First-principles data

Formula	Space group	System	Method	Remark	Magnetic moment [μB per atom]	measured
Ti₅CoSb₃	P6₃/mcm	-	r²SCAN	-	0.0	-
CoIr	P3m1	-	PBEsol+SOC	-	0.8	-
Ba₃MnSn₂O₉	P3̄m1	-	r²SCAN+U	-	0.0	-
MgCoCu	Imma	-	r²SCAN	-	0.0	-
MnNi₂In₃	P4/mmm	pressure: 1.5 GPa	r²SCAN	-	0.0	-
LiPtZn₃	P2₁3	-	r²SCAN	-	0.0	-
spinel CdCr₂S₄	-	-	r²SCANh	-	0.9	saturation moment per atom 0.8571 μB
Mn2SeS	P-6m2	-	r²SCAN	-	0.0	-
KEuO₂	R3̄m	-	PBEsol+SOC	-	1.5	-
HfZr₂N₄	Cmcm	-	r²SCAN+rVV10	-	0.0	-
BaMnF4	Cmc21	-	PBE0	in its own antiferromagnetic order	0.0	-
FeAl	Cmcm	-	LDA	-	0.6	-
RaTa₇O₉	P4/mmm	-	r²SCAN	-	0.0	-
Ba3BiRu2O9	C2/c	-	r²SCAN	-	0.0	-
Co₇In	Fm3̄m	pressure: 7.5 GPa	LDA	-	1.1	-
CuRuS₃	R3̄c	-	r²SCAN+rVV10	-	0.0	-
CsAgZrTe₃	Cmcm	-	r²SCAN+rVV10	-	0.0	-
K2MgCoF6	P4/mmm	-	r²SCAN+U	-	0.0	-
PbTeO₄	Pbcn	-	r²SCAN	-	0.0	-
ZnV2O4	P1	-	r²SCAN+U	-	0.1	-
Fe₂PoCl₈	C2/m	-	r²SCAN+U+rVV10	-	0.0	-
NaPb3Cl7	Cmcm	-	r²SCAN+rVV10	-	0.0	-
Mg2Pd3Ti2O12	P-1	-	r²SCAN+U	-	0.0	-
Fe2Ni5Cu	I4/mmm	-	r²SCAN	-	1.2	-
CsMo3O8	P-3m1	-	r²SCAN+U	-	0.0	-
Mg₁₄ZnCoO₁₆	Pmmm	-	r²SCAN+U	-	0.0	-
YFeSi2	P21/m	-	r²SCAN	-	0.0	-
VMoTeSe₃	P3m1	-	r²SCAN+rVV10	-	0.2	-
pyrochlore Lu2V2O7	Fd-3m	at 3 GPa	r²SCAN-L	-	0.2	Lu2V2O7 (Fd-3m): net moment 0.176 μB/atom (at 5 K, by magnetisation measurements, on a polycrystal)
ScIn₃O₆	Ia3̄	-	r²SCAN	-	0.0	-
La₂NiIr₄Ga₃	P4̄m2	-	r²SCAN	-	0.1	-
FeIr₃Ga₂	P4/mmm	(110)-plane biaxial strain: -1%	r²SCAN	-	0.7	-